Computed values

| formula | symmetry | case | functional | remark | result | experiment |
|---|---|---|---|---|---|---|
| Ba2HgBiAs | Cmc21 | - | r2SCAN+rVV10 | - | nearest-neighbour Hg–As distance 2.82 Å; nearest-neighbour Hg–Bi distance 3.15 Å; nearest-neighbour Ba–As distance 3.18 Å | - |
| FrLuTe2 | P63/mmc | - | DFT (r2SCAN) | - | min. optical phonon freq. at Γ (imag. as negative) 24.74 cm^-1; relative permittivity ε_r (electronic contribution, averaged over directions) 6.046; polarization-averaged long-wavelength refractive index 2.459; n_e − n_o -0.180 | - |
| ordered In0.25Ga0.75N | Cm | Ga self-interstitial (Ga(i)) | r2SCAN with HSE06 band edges | further charges may be stable | triple donor level (3+/2+) above E_v 2.02 eV; triple donor level (3+/2+) below E_c 0.16 eV; double donor level (2+/+) above E_v 2.06 eV; double donor level (2+/+) below E_c 0.12 eV; donor level (+/0) above E_v 2.16 eV; donor level (+/0) below E_c 0.02 eV | - |
| Sr4CoIr3O12 | P-1 | - | hybrid DFT (HSE06) | - | computed bandgap energy 0.68 eV | - |
| YPdAg | Cmcm | - | DFT (r2SCAN) | - | electric field gradient V_zz at Ag 10.1 ×10²¹ V/m²; asymmetry parameter of the electric field gradient at Ag 0.23 | - |
| Hg3WO6 | P-1 | - | r2SCAN+rVV10 | - | volume per atom 14.7 Å³/atom | - |
| 1T-PdSe2 | P-3m1 | freestanding sheet, 3-layer | BEEF-vdW | - | computed bandgap energy 0.00 eV | PdSe2 (puckered pentagonal layered, Pbca): optical gap 0.9 eV (few layers, film, 5 layers, 300 K, optical absorption) |
| Zr5GeBi3 | P63/mcm | - | DFT (r2SCAN) | - | L* 75; color coordinate a* 2; color parameter b* 3; metric chroma C*_ab 4 | - |
| W3O8 | Pbam | - | r2SCAN+U | - | rms vibrational amplitude of tungsten along a single axis at T = 298 K 0.056 Å; rms vibrational amplitude of oxygen along a single axis at T = 298 K 0.080 Å | - |
| Cu2ZnGeTe2S2 | C2 | - | AMSET without the carriers' screening of phonons (r2SCAN's bands fitted to HSE06's, with spin-orbit coupling) | - | μ_e (AMSET, 300 K) 938 cm² V⁻¹ s⁻¹; peak n-type thermoelectric power factor S²σ at room temperature from AMSET 14.4 μW/(cm K²); S (AMSET, n_e = 10¹⁹ cm⁻³, T = 300 K) -158 uV/K; peak n-type ZT at room temperature with an assumed lattice thermal conductivity 0.29; AMSET electron mobility along the second-best axis at room temperature 993 cm² V⁻¹ s⁻¹; electron POP scattering rate at room temperature (undoped crystal) 9.2 per ps | - |
| EuTa2N4 | Cmcm | - | DFT (r2SCAN) | - | magnitude of the Eu spin magnetic moment with spin-orbit coupling 6.35 μB | - |
| 1T-HfS2 | P-3m1 | interstitial Li, in the growth that favours it most | r2SCAN+rVV10 with HSE06 band edges | - | defect formation energy at mid-gap -0.83 eV | - |
| Na2SnTeO6 | P-31c | - | DFT (r2SCAN) | - | volume per atom 13.2 Å³/atom | Na2SnTeO6 (P21/c): volume 11.35 Å³/atom (diffraction) |
| RbLuF4 | Cmcm | - | DFT (r2SCAN) | - | electron effective mass along the a axis 0.57 mₑ; electron mass parallel to the b-axis 0.58 mₑ; effective electron mass in the c direction 0.58 mₑ | - |
| BaThBr6 | Pmma | - | r2SCAN+rVV10 and r2SCAN | - | position of the strongest infrared absorption band 102 cm^-1; intensity of the strongest IR band 299 km/mol; total infrared intensity 998 km/mol; ω_LO,max 182 cm^-1 | - |
| TiTa3Mo | Cm | - | DFT (r2SCAN) | - | N_3d(E_F) of Ti in states/(eV·Ti atom) 1.11; N_5d(E_F) of Ta in states/(eV·Ta atom) 0.88; N_4d(E_F) of Mo in states/(eV·Mo atom) 0.52 | - |
| In2CF2 | P-3m1 | - | rVV10 | - | min. optical phonon freq. at Γ (imag. as negative) 100.4 cm^-1 | - |
| AgMn3Cr8S16(10-14) slab | R3m | top layer Ag (out of AgMn), then 4 S and Cr4S4 | DFT (r2SCAN) | - | workfunction 5.23 eV | - |
| Ba2(O2)F2 | C2/m | - | DFT (r2SCAN) | - | hole effective mass along the b axis 4.3 mₑ; m_h* along a 7.9 mₑ | - |
| Ba2Ti4O9F2 | C2/m | O on the F site (O(F)) | r2SCAN with HSE06 band edges | further charges may be stable | ZPL of the conduction-band-to-defect transition (initial charge state 0) 2.85 eV; reorganisation energy λ for electron capture by a centre of charge 0 1.34 eV; avg. phonon energy (e⁻ capture at q = 0) 52 meV; lower-bound Huang-Rhys factor for capture of an electron by the defect with charge 0 26.0; classical barrier for nonradiative electron capture in the 0 charge state 0.42 eV; peak emission energy E_em for electron capture at charge 0 (if radiative) 1.50 eV | - |
| ScMn2B2 | I4/mmm | - | DFT (r2SCAN) | - | imaginary part of the interband dielectric function at 0.5 eV 48; imaginary part of the interband dielectric function at 0.75 eV 28; imaginary part of the interband dielectric function at 1 eV 21; imaginary part of the interband dielectric function at 1.25 eV 19; imaginary part of the interband dielectric function at 1.5 eV 17; imaginary part of the interband dielectric function at 2 eV 29 | - |
| Sr2Ni3GaGe4 | P-4m2 | - | DFT (r2SCAN) | - | electronic density of states at the Fermi level N(E_F) 0.42 per eV per atom | - |
| GaTi4N3 | P63/mmc | - | DFT (r2SCAN) | - | rms vibrational amplitude of gallium along a single axis at T = 0 K 0.043 Å; rms vibrational amplitude of titanium along a single axis at T = 0 K 0.037 Å; rms vibrational amplitude of nitrogen along a single axis at T = 0 K 0.048 Å | - |
| Rb3NaAu2P2 | Pm | - | DFT (r2SCAN) | - | ΔH_f -0.54 eV/atom | - |
| Rb6OBr4 | R-3c | - | r2SCAN+rVV10 and r2SCAN | - | electron–LO-phonon coupling constant α_e 3.31; conduction-band polaron binding energy 70 meV; m*_pol (electron) 0.78 mₑ; Fröhlich coupling constant α for holes 22.7; averaged LO-phonon energy E_LO 20 meV | - |
| LaNiZnSn2 | P4/nmm | - | DFT (r2SCAN) | - | ħω_p 4.1 eV; root mean square electron velocity on the Fermi surface 0.62 ×10⁶ m/s; ħω_ln 9.1 meV; α²F(ω)/ω-weighted RMS phonon energy 13 meV; electron-phonon coupling constant λ times mean square phonon energy 57 meV²; energy below which phonons contribute 50% of the EPC constant λ 11 meV | - |
| La5Ag | P4/mmm | - | DFT (r2SCAN) | - | magnetization M 0.00 Bohr magnetons per atom | - |
| Ag2W2O7 | P-1 | Ta on W's site, site 2i at 0.23 0.79 0.05 | r2SCAN with HSE06 band edges | further charges may be stable | ZPL of the conduction-band-to-defect transition (initial charge state 0) 2.18 eV; reorganisation energy λ for electron capture by a centre of charge 0 0.47 eV; avg. phonon energy (e⁻ capture at q = 0) 72 meV; classical barrier for nonradiative electron capture in the 0 charge state 1.55 eV; peak emission energy E_em for electron capture at charge 0 (if radiative) 1.71 eV; full width at half maximum of the emission band at room temperature for electron capture at charge 0 0.46 eV | - |
| 211 MAX phase Nb2AlC | - | - | optB88-vdW | - | volume per atom 14.7 Å³/atom | - |
| Sr2V(PO4)3 | C2/c | - | DFT (r2SCAN) | - | ΔH_f -2.69 eV/atom | - |
| C3H3N3S3 | P-1 | - | hybrid DFT (HSE06) | - | computed bandgap energy 3.00 eV | - |
| CuInW2O8 | C2/c | Cu on the In site (Cu(In)), growth conditions giving the lowest defect formation energy | r2SCAN with HSE06 band edges | further charges may be stable | defect formation energy of the -1 charge state for E_F at the valence band edge 0.86 eV; defect formation energy of the -2 charge state for E_F at the valence band edge 1.37 eV | - |